First-principles data

Si (space group Ia-3), at 6 GPa | DFT-LDA | volume 16.6 Å³/atom [observed: Si (Ia-3) at ambient pressure: volume 18.26 Å³/atom (diffraction)]
Ta3B2 (space group P4/mbm), Cl on the B site (ClB), substituted fraction x = 1/12 | hybrid DFT (HSE06) (remark: doubtful: it includes the strain energy of another functional's geometry) | substitution energy 4.23 eV
MnIn(BO3)2 (space group P-1) | r2SCAN+U | energy above hull 10 meV/atom | density 4.88 g/cm³
CoTa2S5 (space group Cmcm) | r2SCAN+rVV10 | states at the Fermi level per eV per atom of its element (Co 3d) 0.60 | states at the Fermi level per eV per atom of its element (Ta 5d) 0.078 | states at the Fermi level per eV per atom of its element (S 3p) 0.052
InGa2N3 (space group Cc), at T = 300 K | DFT (r2SCAN) | cubic forces at classical thermal displacements percent of harmonic 15 | four phonon percent of heat carrying phonons scattering 4 | tunnelling percent of conductivity 0.00
MgZr2Au6 (space group C2/m) | DFT (r2SCAN) | quadrupole coupling size (Zr) 12.6 MHz | highest NQR line (Zr) 3.52 MHz
NiRhPt2 (space group P4/mmm) | DFT (r2SCAN) | plasma frequency 6.73 eV | rms Fermi velocity 4.38 ×10⁵ m/s | resistivity times mean free path 5.36 ×10⁻¹⁶ Ω m² | lowest plasma frequency 6.58 eV | highest plasma frequency 6.81 eV | resistivity times mean free path along best axis 5.32 ×10⁻¹⁶ Ω m²
Na6VF8 (space group Fm-3m) | hybrid DFT (HSE06) | sizes of the largest moments within atomic spheres (V) 2.26 μB
ErAu on 3C-SiC (100) | DFT (r2SCAN) | interface energy 1.78 J/m²
Mg4PdAg2Au (space group R-3m) | DFT (r2SCAN) | interband ε2 (0.5 eV) 74 | interband ε2 (0.75 eV) 32 | interband ε2 (1 eV) 19 | interband ε2 (1.25 eV) 9.0 | interband ε2 (1.5 eV) 8.7 | interband ε2 (2 eV) 12
HfPd3Au2 (space group Cmmm) | hybrid DFT (HSE06) | calculated band gap 0.00 eV
V5O9 (space group P1) | r2SCAN+U | mean Bader basin volume (V) 7.4 Å³ | mean Bader basin volume (O) 11.7 Å³
KTlS (space group P21/m) | r2SCAN+rVV10 | band centre from the valence band top (filled shells, S 3p) -1.65 eV
CrCu2 (space group I4/mmm) | SG4 (remark: not the ground state; doubtful) | elastic constant C13 153.4 GPa | elastic constant C33 270.5 GPa | elastic constant C44 108.8 GPa | Poisson's ratio (Hill average) 0.366 | longitudinal speed of sound in a polycrystal 5.623 km/s | transverse speed of sound in a polycrystal 2.588 km/s
MgZn4Se4Te (space group Imm2) | HSEsol | calculated band gap 2.02 eV
MoZrVS6 (space group P3m1) | DFT-LDA (remark: doubtful: it includes the strain energy of another functional's geometry) | formation energy -1.09 eV/atom
BaZnTe2O7 (space group Ama2), N on the O site (NO), site multiplicity 4, Wyckoff letter b, coordinates 0.25, 0.48, 0.97 | r2SCAN with HSE06 band edges | transition level above valence band (+2/+1) 0.79 eV | transition level below conduction band (+2/+1) 2.78 eV | transition level above valence band (+1/0) 1.46 eV | transition level below conduction band (+1/0) 2.11 eV | transition level above valence band (0/-1) 1.87 eV | transition level below conduction band (0/-1) 1.70 eV
MgLu3C (space group Pm-3m) | LAK | calculated band gap 0.00 eV
BaLaIn6 (space group Pmm2) | DFT (r2SCAN) | mean Bader charge (Ba) 1.15 e | mean Bader charge (La) 1.34 e | mean Bader charge (In) -0.42 e
GaBAs2 (space group P3m1), (11-20) surface, 3.7 Å film | SCAN | surface ionization energy 5.60 eV
MnFeGe2 (space group P21), (100) surface | DFT (r2SCAN) | work function 4.52 eV
PtRhSi (space group F-43m) | hybrid DFT (HSE06) | bulk modulus 238 GPa
SrMgCu2Ga2 (space group P-3m1) | DFT (r2SCAN) | unscreened plasma energy of free electrons 5.42 eV | least unscreened plasma energy over polarisations 1.76 eV | lowest plasmon 12.51 eV | plasmonic quality −ε1/ε2 at 633 nm 0.10 | sunlight absorbed by an opaque piece 36 % | daylight through a 10 nm film 28 %
SrScPd2Al (space group I-4m2) | hybrid DFT (HSE06) (remark: doubtful: it includes the strain energy of another functional's geometry) | formation energy -0.81 eV/atom